When dysprosium rhodium silicide (DyRh5Si3) in P63/m, no. 176 is calculated with DFT-r2SCAN, the volume is 15 Å³ per atom.
We ran N12 on trigonal InAlSb<sub>2</sub> in P3m1 ((0001) in-plane biaxial strain of -1.5%) and found that its volume is 31 Å³ per atom.
When W2Co3Ni3 in R32 (+0.75% biaxial strain in the (0001) plane) is calculated with DFT-r2SCAN, the volume is 12 Å³ per atom.
When orthorhombic In<sub>3</sub>AlP<sub>3</sub>Sb in Pmm2 is calculated with DFT-r2SCAN, the volume is 26 Å³ per atom.
We ran DFT-r2SCAN on monoclinic Ca<sub>2</sub>Zn<sub>2</sub>P<sub>3</sub> in C2/m and found that its volume is 20 Å³ per atom.
When rhombohedral RbCd<sub>4</sub>AsP<sub>2</sub> in R-3m is calculated with r²SCAN+rVV10, the volume is 26 Å³ per atom.
We ran rVV10 on HfV2SSe5 in P3m1 and found that its volume is 22 Å³ per atom.
We ran PET-OMAD-S (machine-learned potential) on tetragonal IrRh<sub>8</sub> in I4/mmm and found that its volume is 14 Å³ per atom.
In the lab, Li2Mn(SO4)2 (P21/c) shows a volume of 12.13 Å³/atom (298 K, diffraction). When monoclinic Li<sub>2</sub>Mn(SO<sub>4</sub>)<sub>2</sub> in P2<sub>1</sub>/c is calculated with r²SCAN+U, the volume is 12 Å³ per atom.
When ScGaWO6 in P-31c is calculated with vdW-DF3-opt1, the volume is 11 Å³ per atom.
We ran DFT-HSE06 on cubic ZrV<sub>4</sub>W in F-43m (at 6 GPa) and found that its volume is 15 Å³ per atom.
When trigonal Tm<sub>2</sub>B<sub>31</sub>C<sub>4</sub> in P-3m1 is calculated with DFT-r2SCAN, the volume is 8 Å³ per atom.
In experiments on ZrN (Fm-3m), the volume is 11.99 Å³/atom (diffraction). We ran DFT-r2SCAN on hexagonal ZrN in P-62m and found that its volume is 13 Å³ per atom.
We ran DFT-r2SCAN on triclinic NaAgHgSiSeTe<sub>3</sub> in P1 and found that its volume is 31 Å³ per atom.
When tetragonal Ti<sub>3</sub>Au<sub>2</sub> in I4/mmm is calculated with DFT-HSE06, the volume is 17 Å³ per atom.
When triclinic Mn<sub>2</sub>VO<sub>4</sub> in P1 is calculated with r²SCAN+U, the volume is 11 Å³ per atom.